Compound; Symmetry; System; Theory; Remark; Result; measured
TaNi2Se2S; P21/m; -; r2SCAN+rVV10; -; "energy above hull 42 meV/atom; cohesive energy 5.10 eV/atom; states at Fermi level 0.61 per eV per atom; unenhanced Sommerfeld coefficient 8.64 mJ/(mol K²); density 7.28 g/cm³; formation energy with spin-orbit coupling -0.653 eV/atom"; -
a-B0.368C0.632:H (32 at.% H, density 2.374 g/cm³); -; -; r2SCAN+rVV10; "a learned potential made the glass; the glass is under strong stress"; "vibrational entropy at 300 K 0.563 k_B per atom; zero-point energy 203 meV/atom"; -
Ca2CrO4Cl; Pbcm; -; r2SCAN+U; -; "isochoric heat capacity (50 K) 27.2 J/(mol K); isochoric heat capacity (100 K) 79.2 J/(mol K); isochoric heat capacity (200 K) 133.6 J/(mol K); isochoric heat capacity (298 K) 157.6 J/(mol K); isochoric heat capacity (600 K) 185.6 J/(mol K); isochoric heat capacity (1000 K) 194.4 J/(mol K)"; -
Zr3VC4; Cmmm; on the lattice of Zr3TaC4; PBEsol+DMFT; -; electronic heat capacity coefficient γ 8.464 mJ/(mol K²); -
Rh5AuZn6; Immm; -; r2SCAN; -; "energy above hull 0.0 meV/atom; cohesive energy 3.73 eV/atom; states at Fermi level 0.37 per eV per atom; unenhanced Sommerfeld coefficient 10.6 mJ/(mol K²); density 11.24 g/cm³; formation energy with spin-orbit coupling -0.445 eV/atom"; -
BaPdSnGe2; I4mm; -; r2SCAN; -; "energy above hull 21 meV/atom; cohesive energy 4.02 eV/atom; states at Fermi level 0.35 per eV per atom; unenhanced Sommerfeld coefficient 4.10 mJ/(mol K²); density 7.12 g/cm³; formation energy with spin-orbit coupling -0.593 eV/atom"; -
PuBr2F4; P-1; -; r2SCAN+rVV10; -; "energy above hull 83 meV/atom; cohesive energy 4.17 eV/atom; states at Fermi level 0.48 per eV per atom; unenhanced Sommerfeld coefficient 7.98 mJ/(mol K²); density 5.48 g/cm³; formation energy with spin-orbit coupling -2.722 eV/atom"; -
Ti4AgSiN2; P-6m2; -; PBEsol+DMFT; -; electronic heat capacity coefficient γ 10.408 mJ/(mol K²); -
pyrite-type ruthenium(IV) sulfide (RuS2); Pa-3, #205; -; PET-OMAD-S (machine-learned potential); -; "lowest optical phonon at the zone centre (negative if imaginary) 169.3 cm⁻¹; mean linear thermal expansion coefficient at 300 K 6.672 10⁻⁶/K; mean Grüneisen parameter at 300 K 1.462; heat capacity at constant pressure at 300 K 63.15 J/(mol K); entropy at 298.15 K 57.99 J/(mol K)"; heat capacity = 14.861 cal/(mol K) (298 K), standard entropy = 48 J/(mol K) (cubic, 298 K)
fluorite-type PtSn2; -; -; LDA; -; "lowest optical phonon at the zone centre (negative if imaginary) 132.8 cm⁻¹; mean linear thermal expansion coefficient at 300 K 11.12 10⁻⁶/K; mean Grüneisen parameter at 300 K 2.067; heat capacity at constant pressure at 300 K 75.00 J/(mol K); entropy at 298.15 K 126.93 J/(mol K)"; -
GeTiV; P4/nmm, #129; -; PBEsol+DMFT; -; electronic heat capacity coefficient γ 5.718 mJ/(mol K²); -
loellingite iron diarsenide (FeAs2); -; -; PET-OMAD-S (machine-learned potential); -; "lowest optical phonon at the zone centre (negative if imaginary) 117.2 cm⁻¹; mean linear thermal expansion coefficient at 300 K 7.451 10⁻⁶/K; mean Grüneisen parameter at 300 K 1.238; heat capacity at constant pressure at 300 K 68.58 J/(mol K); entropy at 298.15 K 80.31 J/(mol K)"; heat capacity = 74.1 J/(mol K) (323 K), standard entropy = 80.1 J/(mol K) (298.15 K, evaluated compilation)
As2GeNi5; -; thin film exposing the (001) face, about 11 Å thick (on the ordered crystal's own axes); PBEsol+DMFT; -; electronic heat capacity coefficient γ 9.712 mJ/(mol K²); -
Ca3Ni2O7; Cmc21; -; r2SCAN+U; -; "vibrational entropy (50 K) 10 J/(mol K); vibrational entropy (100 K) 47 J/(mol K); vibrational entropy (200 K) 145 J/(mol K); vibrational entropy (298 K) 232 J/(mol K); vibrational entropy (600 K) 416 J/(mol K); vibrational entropy (1000 K) 564 J/(mol K)"; -
CFe3V3; Fd-3m, #227; -; r2SCAN; -; "energy above hull 98 meV/atom; cohesive energy 5.30 eV/atom; states at Fermi level 0.72 per eV per atom; unenhanced Sommerfeld coefficient 11.97 mJ/(mol K²); density 6.90 g/cm³"; -
C4TaZr3; Cmmm, #65; -; r2SCAN; -; "isochoric heat capacity (50 K) 17.6 J/(mol K); isochoric heat capacity (100 K) 56.8 J/(mol K); isochoric heat capacity (200 K) 115.2 J/(mol K); isochoric heat capacity (298 K) 148.8 J/(mol K); isochoric heat capacity (600 K) 184.0 J/(mol K); isochoric heat capacity (1000 K) 193.6 J/(mol K)"; -
F6KRh; R-3, #148; -; r2SCAN; -; "isochoric heat capacity (50 K) 52.8 J/(mol K); isochoric heat capacity (100 K) 96.0 J/(mol K); isochoric heat capacity (200 K) 143.2 J/(mol K); isochoric heat capacity (298 K) 166.4 J/(mol K); isochoric heat capacity (600 K) 189.6 J/(mol K); isochoric heat capacity (1000 K) 196.0 J/(mol K)"; -
Bi3La4Ni4Sb5; P-4m2, #115; -; r2SCAN+rVV10; -; "energy above hull 11 meV/atom; cohesive energy 4.45 eV/atom; states at Fermi level 0.63 per eV per atom; unenhanced Sommerfeld coefficient 23.8 mJ/(mol K²); density 8.43 g/cm³; formation energy with spin-orbit coupling -0.816 eV/atom"; -
Ca2Ga4Ir3Pd; P-4m2, #115; -; r2SCAN; -; "energy above hull 0.0 meV/atom; cohesive energy 4.81 eV/atom; states at Fermi level 0.35 per eV per atom; unenhanced Sommerfeld coefficient 8.3 mJ/(mol K²); density 9.50 g/cm³; formation energy with spin-orbit coupling -0.687 eV/atom"; -
V5Te8; P-3m1; -; r2SCAN+rVV10; -; "energy above hull 57 meV/atom; cohesive energy 3.95 eV/atom; states at Fermi level 0.68 per eV per atom; unenhanced Sommerfeld coefficient 20.8 mJ/(mol K²); density 6.48 g/cm³; formation energy with spin-orbit coupling -0.513 eV/atom"; -
Sc3Ni8Au; R3m; -; r2SCAN; -; "energy above hull 0.0 meV/atom; cohesive energy 4.85 eV/atom; states at Fermi level 0.67 per eV per atom; unenhanced Sommerfeld coefficient 19.0 mJ/(mol K²); density 8.43 g/cm³; formation energy with spin-orbit coupling -0.462 eV/atom"; -
Al3Sc5Sr; P63/mcm, #193; -; r2SCAN; -; "energy above hull 148 meV/atom; cohesive energy 3.84 eV/atom; states at Fermi level 0.84 per eV per atom; unenhanced Sommerfeld coefficient 17.82 mJ/(mol K²); density 3.14 g/cm³"; -
Ag4AuMg; C2/m, #12; -; r2SCAN; -; "energy above hull 58 meV/atom; cohesive energy 2.91 eV/atom; states at Fermi level 0.27 per eV per atom; unenhanced Sommerfeld coefficient 3.78 mJ/(mol K²); density 10.4 g/cm³; formation energy with spin-orbit coupling -0.146 eV/atom"; -
Sc3Pt4Zn4; Immm; -; r2SCAN; -; "energy above hull 92 meV/atom; cohesive energy 4.56 eV/atom; states at Fermi level 0.41 per eV per atom; unenhanced Sommerfeld coefficient 10.7 mJ/(mol K²); density 10.27 g/cm³; formation energy with spin-orbit coupling -0.840 eV/atom"; -
CaIr9La2; R-3m, #166; -; r2SCAN; -; "energy above hull 45 meV/atom; cohesive energy 6.65 eV/atom; states at Fermi level 0.75 per eV per atom; unenhanced Sommerfeld coefficient 21.4 mJ/(mol K²); density 15.48 g/cm³; formation energy with spin-orbit coupling -0.488 eV/atom"; -
YMn7O12; Im-3; -; r2SCAN+U; -; "energy above hull 48 meV/atom; states at Fermi level 0.15 per eV per atom; unenhanced Sommerfeld coefficient 7.0 mJ/(mol K²); density 5.38 g/cm³"; -
OS3Si2; P-4n2, #118; -; a learned potential, harmonic, at constant volume, without any electrons' part, on a structure that the potential relaxed and DFT didn't; -; harmonic heat capacity at 298 K by a learned potential 111.6 J/(mol K); -
Ba2O6TaTi; P4/mmm, #123; on the lattice of Ba2AlTaO6; PBEsol+DMFT; -; electronic heat capacity coefficient γ 6.90 mJ/(mol K²); -
AsBi2S2; C2/m, #12; -; r2SCAN+rVV10; -; "vibrational entropy (50 K) 37.0 J/(mol K); vibrational entropy (100 K) 83.5 J/(mol K); vibrational entropy (200 K) 152.5 J/(mol K); vibrational entropy (298 K) 198.5 J/(mol K); vibrational entropy (600 K) 283.5 J/(mol K); vibrational entropy (1000 K) 346.5 J/(mol K)"; -
lanthanum molybdenum sulfide (LaMo6S8); R-3, #148; -; r2SCAN; -; "energy above hull 0.0 meV/atom; cohesive energy 5.21 eV/atom; states at Fermi level 0.46 per eV per atom; unenhanced Sommerfeld coefficient 16.2 mJ/(mol K²); density 5.71 g/cm³"; Sommerfeld coefficient = 37.9 mJ/(mol K²) (Chevrel phase)
LaPt3Si; I4mm; -; r2SCAN; -; "energy above hull 15 meV/atom; cohesive energy 6.29 eV/atom; states at Fermi level 0.55 per eV per atom; unenhanced Sommerfeld coefficient 6.45 mJ/(mol K²); density 13.41 g/cm³; formation energy with spin-orbit coupling -1.129 eV/atom"; LaPt3Si (P4mm): Sommerfeld coefficient = 9 mJ/(mol K²) (specific heat)
WNi3Mg2; P4/mmm; -; PBEsol+DMFT; -; electronic heat capacity coefficient γ 9.510 mJ/(mol K²); -